First-principles data

Within HISS, the (001) surface of TlCdBr3 (Pnma) (7.6 Å film) is found to have a surface electron affinity of 2.69 eV.

Within HSE06, the (001) surface of LaB2O4Cl (P-1) (ending in Cl over La, from the bulk band edges) is found to have a surface electron affinity of 2.26 eV.

Within r²SCAN, the cubic Bi1 Ca2 O4(110) surface (Fd$\bar{3}$m) (outermost layer a half-occupied layer of CaO$_2$, subsurface CaBiO$_2$, from the bulk band edges) is found to have a surface electron affinity of 4.40 eV.

A sheet of monoclinic Hf5 S5 Se3 Te2 (Cm) (1L) was studied in LDA (remark: doubtful), where its surface electron affinity equals 5.02 eV.

Within HSE06, the (10-10) surface of AgMgAlF6 (P-31c) (ending in Mg (out of MgAl) over 2 F, 2 F, Al (out of MgAl) and 2 F, from the bulk band edges) is found to have a surface electron affinity of 1.05 eV.

Within HSE06, the (11$\bar{2}$0) surface plane of rhombohedral potassium hexafluoroarsenate (KAsF$_6$) (R$\bar{3}$m) (3.7 Å slab) is found to have a surface electron affinity of 2.45 eV.

A sheet of trigonal aluminium selenide (Al$_2$Se$_3$) (P3m1) (N = 2 layers) was studied in LDA (remark: doubtful: the smearing may have much effect on the result), where its surface electron affinity equals 6.57 eV.

Within HSE06, the orthorhombic Cd2 Hg1 S3(100) surface (Cmc2$_1$) (outermost layer CdS, subsurface HgS, from the bulk band edges) is found to have a surface electron affinity of 4.77 eV.

the monoclinic Ag2 Cd1 Se2 Si1 Te2(110) surface (C2) (outermost layer a half-occupied layer of Cd, subsurface Te, from the bulk band edges) was studied in HSE06, where its surface electron affinity equals 4.22 eV.

Within r²SCAN+SOC, the orthorhombic Ge2 Sn1(001) surface (Cmcm) (H-passivated thin film, t = 3.4 Å) is found to have a surface electron affinity of 4.10 eV.

Within r²SCAN, the tetragonal Ba2 F2 Mn2 O1 Se2(103) surface (I4/mmm) (outermost layer Se, subsurface F, from the bulk band edges) is found to have a surface electron affinity of 2.25 eV.

Within HSE06, the tetragonal Al1 In4 P5(100) surface (I$\bar{4}$m2) (6.1 Å slab) is found to have a surface electron affinity of 4.50 eV.

the manganese metasilicate clinopyroxene(100) surface (outermost layer a half-occupied layer of Mn, subsurface 2 O, O and Si, from the bulk band edges) was studied in HSE06, where its surface electron affinity equals 0.45 eV.

Within HSE06, the rhombohedral Ge1 Sn1 Te2(0001) surface (R$\bar{3}$m) (outermost layer a half-occupied layer of Ge, subsurface Te, from the bulk band edges) is found to have a surface electron affinity of 3.82 eV.

Within LDA, a sheet of 3R-indium monoselenide (N = 3 layers) is found to have a surface electron affinity of 5.08 eV. Measurements on InSe (layered, R3m) find a surface electron affinity of 4.45 eV (few layers).

The (211) surface of ThRu4P12 (Im-3) (ending in P over ThRu (out of ThRu2) and P, from the bulk band edges) was studied in HSE06, where its surface electron affinity equals 3.84 eV.

the rhombohedral Be1 Hg1 S2(11$\bar{2}$0) surface (R3m) (7.5 Å slab) was studied in LDA, where its surface electron affinity equals 4.49 eV.

Within HSE06, the cubic Cr1 Cs2 I6 In1(110) surface (Fm$\bar{3}$m) (8.3 Å slab) (remark: not the ground state) is found to have a surface electron affinity of 4.41 eV.

Within HSE06, the A-type holmium(III) oxide(0001) surface (11.5 Å slab) (remark: not the ground state) is found to have a surface electron affinity of 1.96 eV.

Within r²SCAN+U, the monoclinic As2 Fe1 O8 Sr1(100) surface (C2/m) (outermost layer O, subsurface O and As, from the bulk band edges) is found to have a surface electron affinity of 7.54 eV.

the monoclinic Bi10 Mo3 O24(100) surface (C2) (outermost layer BiO, subsurface O, from the bulk band edges) was studied in r²SCAN, where its surface electron affinity equals 3.17 eV.

the trigonal Ba2 Fe3 La1 O9(01$\bar{1}$2) surface (P$\bar{3}$m1) (outermost layer a half-occupied layer of O, subsurface BaFeO, from the bulk band edges) was studied in r²SCAN, where its surface electron affinity equals 4.56 eV.

the tetragonal Ag3 Al1 Ga2 Se6(103) surface (I$\bar{4}$) (outermost layer 3 Ag, subsurface 3 Se, 3 Ag, 3 Se and 3 Ga, from the bulk band edges) was studied in HSE06, where its surface electron affinity equals 4.21 eV.

the triclinic C$_{11}$H$_{10}$Cl$_2$CuIN$_2$S$_2$(010) surface (P$\bar{1}$) (outermost layer H, subsurface S, C and CHS, from the bulk band edges) was studied in r²SCAN+rVV10, where its surface electron affinity equals 2.25 eV.

Within HSE06, the (001) surface of Mg2Cd3Se5 (I-4m2) (ending in half a plane of Cd over Se, Mg, Se, Cd, Se and Mg, from the bulk band edges) is found to have a surface electron affinity of 3.98 eV.

The (0001) surface of BaAg2MgV2O8 (P-3) (ending in half a plane of Ba over O, from the bulk band edges) was studied in r²SCAN, where its surface electron affinity equals 1.92 eV.

Within mBEEF, the (0001) surface of Fr2RbSb (P63/mmc) (6.0 Å film) is found to have a surface electron affinity of 1.69 eV.

The (010) surface plane of monoclinic BWO (Bi$_2$WO$_6$) (C2/m) (outermost layer Bi$_2$WO$_6$, subsurface Bi$_2$WO$_6$, from the bulk band edges) was studied in r²SCAN, where its surface electron affinity equals 4.22 eV.

The (001) surface of SrBr2 (Pnma) (ending in half a plane of Br over Sr, half a plane of Br and 2 Br, from the bulk band edges) was studied in r²SCAN+rVV10, where its surface electron affinity equals 3.07 eV.

Within HSE06, the orthorhombic As4 Ca3 In2(110) surface (Pnnm) (outermost layer As, subsurface In, Ca and As, from the bulk band edges) is found to have a surface electron affinity of 3.69 eV.

Within r²SCAN, a (010) film of TlCdSb (about 10 Å thick, with In for the outermost Tl) is found to have an electron affinity of 3.91 eV.

Within HSE06, the (111) surface of Sr2OsH6 (Fm-3m) (ending in Sr over 3 H, from the bulk band edges) is found to have a surface electron affinity of 0.27 eV.